Simulation summary

Within HSE06, Sn2IF3 (Cmcm) is found to have a calculated energy band gap of 3.2 eV.
the Sm2O2Te(101) [I4/mmm]/MgH2(110) [P42/mnm] heterojunction was studied in r²SCAN+rVV10 with HSE06 band edges (remark: 4f levels left out), where its valence band offset ΔE_v (positive if lower in MgH2) equals 2.07 eV and its conduction band offset ΔE_c (positive if lower in MgH2) equals -0.79 eV.
Within r²SCAN shifted to the HSE06 gap, Na3InAs2 (P21/c) is found to have a refractive index at 35° from [001] at a wavelength of 589 nm of 3.61, a b-axis refractive index at 589 nm of 3.66 and a principal refractive index at 589 nm (32° from a) of 3.89.
Within r2SCAN, Cr3Si-type Mo3Pt is found to have a mean Bader charge on molybdenum atoms of 0.48 e and a mean Bader charge on platinum atoms of -1.43 e.
Within r²SCAN+rVV10, KCuUTe3 (Cmcm) is found to have a magnitude of the U spin magnetic moment with spin-orbit coupling of 2.03 Bohr magnetons.
beta-gallium monosulfide (P63/mmc) was studied in r²SCAN+D4, where its atomic volume equals 22 Å³ per atom. Experimentally, GaS (P63/mmc) has a volume of 21.57 Å³/atom (diffraction).
Within r2SCAN, ScHfTaO6 (P42nm) is found to have a stiffness matrix element C11 of 279 GPa, a stiffness matrix element C12 of 192 GPa, a stiffness matrix element C13 of 146 GPa, a stiffness matrix element C33 of 470 GPa, a stiffness matrix element C44 of 103 GPa and a stiffness matrix element C66 of 211 GPa.
Hf6PdGa2 (P-62m) was studied in r2SCAN, where its ΔE_f equals -0.4 eV/atom.
Within r2SCAN, Ba2Mg3In5 (Ibam) is found to have an electronic DOS at the Fermi energy of 0.37 per eV per atom.
Within r2SCAN, Zr4Nb2C3S3 (C2/c) is found to have an unscreened plasma frequency of 3.85 eV, a v_F,rms of 4.73 ×10⁵ m/s, a figure of merit ρ_0λ of 17.0 ×10⁻¹⁶ Ω m², a minimum plasma frequency of 2.16 eV, a largest principal plasma frequency of 4.54 eV and a best-axis ρλ of 12.5 ×10⁻¹⁶ Ω m².
Within r²SCAN with HSE06 band edges, a gallium vacancy (V_Ga) in Zn2GaPN4 (I-4) (in equilibrium with the host's decomposition products) is found to have a defect formation energy at mid-gap of 6.15 eV.
a MoP2(010) [Cmc21] contact to Cu2CdSiSe4(110) [Pmn21] was studied in r²SCAN+rVV10 with HSE06 band edges (remark: this method failed a lab check: a barrier's change between two metals on one substrate), where its n-type Schottky barrier equals 0.91 eV and its p-type Schottky barrier equals 0.67 eV.